Calculated properties

* non-crystalline Fe74P16Ti10: DFT (r2SCAN) (remark: a learned potential made the glass) vibrational entropy at 300 K 3.40 k_B per atom, zero-point energy 39.6 meV/atom
* ZrCoSi (space group Pnma): DFT (r2SCAN) vibrational entropy (50 K) 3.6 J/(mol K), vibrational entropy (100 K) 18.9 J/(mol K), vibrational entropy (200 K) 51.6 J/(mol K), vibrational entropy (298 K) 76.8 J/(mol K), vibrational entropy (600 K) 126.0 J/(mol K), vibrational entropy (1000 K) 163.5 J/(mol K)
* CrGa3Ti4 (space group I4/mmm): DFT (r2SCAN) energy above hull 86 meV/atom, cohesive energy 4.21 eV/atom, states at Fermi level 0.62 per eV per atom, unenhanced Sommerfeld coefficient 11.60 mJ/(mol K²), density 6.26 g/cm³
* Ga2La2N2PdPt (space group P21/m), periodic 2/2 multilayer: PBEsol+DMFT electronic heat capacity coefficient γ 5.608 mJ/(mol K²)
* Os3Si2V2 (space group R3m): DFT (r2SCAN) energy above hull 10 meV/atom, cohesive energy 6.59 eV/atom, states at Fermi level 0.05 per eV per atom, unenhanced Sommerfeld coefficient 0.77 mJ/(mol K²), density 12.2 g/cm³, formation energy with spin-orbit coupling -0.426 eV/atom
* AsCoTi (space group Pnma): PBEsol+DMFT electronic heat capacity coefficient γ 1.464 mJ/(mol K²)
* DyO2Rb (space group R-3m): DFT (r2SCAN) isochoric heat capacity (50 K) 24.0 J/(mol K), isochoric heat capacity (100 K) 48.4 J/(mol K), isochoric heat capacity (200 K) 76.4 J/(mol K), isochoric heat capacity (298 K) 87.2 J/(mol K), isochoric heat capacity (600 K) 96.4 J/(mol K), isochoric heat capacity (1000 K) 98.4 J/(mol K)
* Ba3Cu4Si4 (space group C2/m): DFT (r2SCAN) energy above hull 105 meV/atom, cohesive energy 3.94 eV/atom, states at Fermi level 0.56 per eV per atom, unenhanced Sommerfeld coefficient 14.4 mJ/(mol K²), density 5.27 g/cm³
* C12H10MnN4O10 (space group C2/c): r²SCAN+rVV10 vibrational entropy (50 K) 37 J/(mol K), vibrational entropy (100 K) 122 J/(mol K), vibrational entropy (200 K) 285 J/(mol K), vibrational entropy (298 K) 422 J/(mol K), vibrational entropy (600 K) 773 J/(mol K), vibrational entropy (1000 K) 1128 J/(mol K)
* Fe3Hf2Zr (space group P4/mmm): DFT (r2SCAN) energy above hull 106 meV/atom, cohesive energy 5.50 eV/atom, states at Fermi level 0.32 per eV per atom, unenhanced Sommerfeld coefficient 4.50 mJ/(mol K²), density 10.9 g/cm³, formation energy with spin-orbit coupling -0.103 eV/atom
* Pd3Pt4Ru (space group I4/mmm): DFT (r2SCAN) energy above hull 35 meV/atom, cohesive energy 5.17 eV/atom, states at Fermi level 1.34 per eV per atom, unenhanced Sommerfeld coefficient 25.36 mJ/(mol K²), density 16.61 g/cm³, formation energy with spin-orbit coupling -0.007 eV/atom
* Cu4IrZn4 (space group I4/mmm): DFT (r2SCAN) energy above hull 57 meV/atom, cohesive energy 3.29 eV/atom, states at Fermi level 0.33 per eV per atom, unenhanced Sommerfeld coefficient 7.11 mJ/(mol K²), density 10.31 g/cm³, formation energy with spin-orbit coupling -0.106 eV/atom
* GaSiPS (space group P3m1): r²SCAN+rVV10 isochoric heat capacity (50 K) 16.8 J/(mol K), isochoric heat capacity (100 K) 40.4 J/(mol K), isochoric heat capacity (200 K) 71.6 J/(mol K), isochoric heat capacity (298 K) 84.4 J/(mol K), isochoric heat capacity (600 K) 95.6 J/(mol K), isochoric heat capacity (1000 K) 98.0 J/(mol K)
* O3ScY (space group Ibca): DFT (r2SCAN) volume at 300 K 13.53 Å³/atom, density at 300 K 4.46 g/cm³, static bulk modulus 162 GPa, bulk modulus at 0 K 158 GPa, bulk modulus at 300 K 155 GPa, heat capacity at constant pressure at 300 K 99.5 J/(mol K) [lab value: O3ScY (perovskite, Pnma): density = 4.931 g/cm³ (from unit-cell volume)]
* Sr5Ir2Zn5 (space group C2/m): DFT (r2SCAN) energy above hull 48 meV/atom, cohesive energy 2.82 eV/atom, states at Fermi level 0.49 per eV per atom, unenhanced Sommerfeld coefficient 13.9 mJ/(mol K²), density 5.86 g/cm³, formation energy with spin-orbit coupling -0.262 eV/atom
* Au6InSb2Sr (space group Cmcm): DFT (r2SCAN) energy above hull 52 meV/atom, cohesive energy 3.30 eV/atom, states at Fermi level 0.24 per eV per atom, unenhanced Sommerfeld coefficient 5.7 mJ/(mol K²), density 11.45 g/cm³, formation energy with spin-orbit coupling -0.316 eV/atom
* Ni3Cu (space group P4/mmm): DFT (r2SCAN) isochoric heat capacity (50 K) 14.4 J/(mol K), isochoric heat capacity (100 K) 51.6 J/(mol K), isochoric heat capacity (200 K) 82.8 J/(mol K), isochoric heat capacity (298 K) 91.6 J/(mol K), isochoric heat capacity (600 K) 97.6 J/(mol K), isochoric heat capacity (1000 K) 99.2 J/(mol K)
* Gd2O7Si2 (space group P21/c): DFT (r2SCAN) vibrational entropy (50 K) 16 J/(mol K), vibrational entropy (100 K) 55 J/(mol K), vibrational entropy (200 K) 135 J/(mol K), vibrational entropy (298 K) 204 J/(mol K), vibrational entropy (600 K) 356 J/(mol K), vibrational entropy (1000 K) 486 J/(mol K)
* La9YIn2 (space group P4/mmm): DFT (r2SCAN) energy above hull 21 meV/atom, cohesive energy 3.93 eV/atom, states at Fermi level 1.04 per eV per atom, unenhanced Sommerfeld coefficient 29.3 mJ/(mol K²), density 6.34 g/cm³
* TiFe4Pd (space group F-43m): DFT (r2SCAN) energy above hull 93 meV/atom, cohesive energy 4.70 eV/atom, states at Fermi level 0.87 per eV per atom, unenhanced Sommerfeld coefficient 12.24 mJ/(mol K²), density 7.95 g/cm³
* rutile O2Ru, applied [100]–[001] shear of +2.25%: PBEsol+DMFT electronic heat capacity coefficient γ 14.094 mJ/(mol K²) [lab value: O2Ru (P42/mnm): Sommerfeld coefficient = 5.13 mJ/(mol K²) (from 1.1 to 10 K, from the heat capacity, on a single crystal)]
* Ta3Fe3Ni3AlGa2 (space group Imm2): PBEsol+DMFT electronic heat capacity coefficient γ 47.58 mJ/(mol K²)
* Mo3RuV3 (space group P21/m): DFT (r2SCAN) energy above hull 52 meV/atom, cohesive energy 5.50 eV/atom, states at Fermi level 0.53 per eV per atom, unenhanced Sommerfeld coefficient 8.75 mJ/(mol K²), density 9.01 g/cm³
* AlNi2Ti (space group P4/mmm): PBEsol+DMFT electronic heat capacity coefficient γ 9.388 mJ/(mol K²) [lab value: AlNi2Ti (Heusler, Fm-3m): Sommerfeld coefficient = 13.368 mJ/(mol K²)]
* Al3Ni5 (space group Cmmm): DFT (PBEsol) lowest optical phonon at the zone centre (negative if imaginary) 127.2 cm⁻¹, mean linear thermal expansion coefficient at 300 K 10.76 10⁻⁶/K, mean Grüneisen parameter at 300 K 1.807, heat capacity at constant pressure at 300 K 183.12 J/(mol K), entropy at 298.15 K 201.92 J/(mol K)
* Al2NiTa (space group P4/mmm), (110) facet, 4.0 Å thick film: PBEsol+DMFT electronic heat capacity coefficient γ 3.068 mJ/(mol K²)
* BaLaPd6 (space group P4/mmm): r²SCAN, harmonic ratio of the lowest phonon gap's upper edge to its lower (1 if there is no gap) by r2SCAN 1, zero-point energy by r2SCAN 17.6 meV per atom, vibrational entropy at 298 K by r2SCAN 372.0 J/(mol K)
* As2Fe4Sc (space group P42/mnm): PBEsol+DMFT electronic heat capacity coefficient γ 50.911 mJ/(mol K²)
* LaCo2SiN (space group Cmcm): PBEsol+DMFT electronic heat capacity coefficient γ 23.725 mJ/(mol K²)
* BaTiSe3 (space group P63/mmc): PBEsol+DMFT electronic heat capacity coefficient γ 2.685 mJ/(mol K²)
* Pd3Se2Tl2 (space group R-3m): DFT (r2SCAN) energy above hull 0.0 meV/atom, cohesive energy 3.47 eV/atom, states at Fermi level 0.50 per eV per atom, unenhanced Sommerfeld coefficient 8.26 mJ/(mol K²), density 9.88 g/cm³, formation energy with spin-orbit coupling -0.381 eV/atom
* C4Mo2NbW (space group Imm2): PBEsol+DMFT electronic heat capacity coefficient γ 8.136 mJ/(mol K²)